Calculated properties

r2SCAN meta-GGA predicts that a neutral N vacancy in 3R β-CuSCN [R3m] (N-rich) has a defect formation energy of 3.01 eV.
HSE06 hybrid DFT gives KMoO$_2$F$_3$ [No. 74] a computed band gap of 5.15 eV.
r2SCAN meta-GGA predicts that MnPt$_7$Ge$_2$ (manganese platinum germanide) [No. 139] has a Fermi-level DOS including spin-orbit effects of 0.44 per eV per atom.
r2SCAN with HSE06 band edges predicts that a bismuth-on-magnesium antisite defect in Bi$_2$Mg$_4$O$_9$ (bismuth magnesium oxide) [No. 165] (crystallographic site 4d, x/a = 1/3, y/b = 2/3, z/c = 0.02) (remark: further charges may be stable) has a ZPL for capture of a valence-band hole (initial charge state +2) of 1.60 eV, a Franck-Condon shift d$_{FC}$ for capture of a hole by a center of charge +2 of 0.68 eV, a mean phonon energy ħω for hole capture at q = +2 of 62 meV and a Huang–Rhys factor S (lower bound, hole capture, q = +2) of 11.0.
r2SCAN meta-GGA predicts that CsNa$_2$P (cesium sodium phosphide) [No. 59] has an orientationally averaged effective hole mass (harmonic average) of 1.249 m_0.
r2SCAN+rVV10 gives RbUS$_4$ (rubidium uranium sulfide) [No. 15] a magnetization M of 0.00 Bohr magnetons per atom.
r2SCAN+rVV10 gives the W(110) (Im-3m)/Co$_2$Si(100) (Pnma) interface, lattice match 2 a work of separation (WoS) of 5.58 J m⁻², a minimum interfacial distance of 2.32 Å and a ΔΦ (W relative to Co$_2$Si) of 0.968 eV.
r2SCAN+rVV10 predicts that Ba$_3$PAt$_2$ [No. 12] has a formation enthalpy of -1.54 eV per atom.
AMSET (on r2SCAN's bands) predicts that SbSe2 [C2/m] has an electron mobility μ$_n$ in the solar cell of 63.9 cm² V⁻¹ s⁻¹ and a μ$_h$ in the photovoltaic cell of 86.0 cm² V⁻¹ s⁻¹.
fully quasi-harmonic phonons in HSE06 (with r2SCAN's k-mesh correction) predicts that MgZnS$_2$ (magnesium zinc sulfide) [No. 115] has a HSE06 fully quasi-harmonic mean linear CTE at 300 K of 6.4 10⁻⁶/K.
r2SCAN meta-GGA predicts that Nb$_2$VC$_3$ (niobium vanadium carbide) [No. 12] has a bulk modulus B$_0$ of 282 GPa.
r2SCAN meta-GGA gives Ca$_3$Ge$_5$ (calcium germanide) [No. 63] a number of electrons in occupied 4s states per Ge atom of 1.6, an occupied Ge 4s band center relative to the Fermi level of -8.23 eV, a number of electrons in occupied 4p states per Ge atom of 3.1 and an occupied Ge 4p band center relative to the Fermi level of -2.97 eV.
r2SCAN+rVV10 predicts that CsRbTe$_5$ (cesium rubidium telluride) [No. 8] has a splitting of the top two valence bands of 0.80 eV.
r2SCAN meta-GGA predicts that intermetallic Ca$_4$MgRh [No. 15] (remark: elastically unstable) has a second-order elastic constant C$_{44}$ of 7.6 GPa, a second-order elastic constant C$_{55}$ of 12.8 GPa, a second-order elastic constant C$_{66}$ of -2.5 GPa, a second-order elastic constant C$_{15}$ of 3.6 GPa, a second-order elastic constant C$_{25}$ of 4.9 GPa and a second-order elastic constant C$_{35}$ of -6.9 GPa.
r2SCAN+rVV10 gives Ba$_4$CaSe$_5$ (barium calcium selenide) [No. 166] (temp. 300 K) a frequency at which the normalised accumulated lattice thermal conductivity for 100 nm crystallites reaches 50% of 60 1/cm and a frequency at which the normalised accumulated lattice thermal conductivity for 100 nm crystallites reaches 90% of 104 1/cm.
HSE06 hybrid DFT gives Sn$_3$As$_2$Se$_6$ [No. 147] a computed direct band gap of 0.70 eV, a computed energy gap including spin-orbit interaction of 0.21 eV and a computed direct band gap with SOC of 0.67 eV.
r2SCAN+rVV10 gives Mg$_2$Ga$_2$Te$_5$ (magnesium gallium telluride) [No. 164] an electron affinity of an isolated layer of 4.10 eV, a layer thickness d (between outermost atomic centres) of 13.87 Å, a layer strain upon isolation from the bulk of 0.0 %, a layer-to-layer distance in the crystal of 17.34 Å and a shortest interlayer contact of 4.24 Å.
r2SCAN meta-GGA predicts that ScRu3Ga2 [Cmmm] has a partial DOS of Sc 3d states at E$_F$ per eV and Sc atom of 0.23, a partial DOS of Ru 4d states at E$_F$ per eV and Ru atom of 1.12, a partial DOS of Ga 4s states at E$_F$ per eV and Ga atom of 0.022 and a partial DOS of Ga 4p states at E$_F$ per eV and Ga atom of 0.17.
r2SCAN+D4 gives rhombohedral KIO3 [R3m] a volume of 17.5 Å3/atom. As measured, KIO3 (P1) has a volume of 17.78 Å³/atom (diffraction).
r2SCAN+rVV10 gives CsC6HO4Cl2·2H2O [P21/c] a shortest H–O distance of 0.97 Å, a shortest C–O distance of 1.23 Å, a distance between nearest carbon atoms of 1.37 Å, a shortest C–Cl distance of 1.73 Å and a shortest Cs–O distance of 3.03 Å.
r2SCAN meta-GGA gives Ca2HgPb [Fm-3m] a splitting of the top two valence bands of 0.75 eV.
r2SCAN+rVV10 gives Ag$_3$Te$_2$S [No. 63] a partial DOS of Ag 4d states at E$_F$ per eV and Ag atom of 0.11, a partial DOS of Te 5s states at E$_F$ per eV and Te atom of 0.006, a partial DOS of Te 5p states at E$_F$ per eV and Te atom of 0.48 and a partial DOS of S 3p states at E$_F$ per eV and S atom of 0.32.
r2SCAN meta-GGA gives intermetallic Hf$_2$IrIn [No. 123] an imaginary part of the interband dielectric function at 3 eV of 17 and an imaginary part of the interband dielectric function at 5 eV of 14.
HSE06 hybrid DFT gives intermetallic Cs$_3$Na$_3$Bi$_2$ [No. 156] a volume of 46.3 Å3/atom.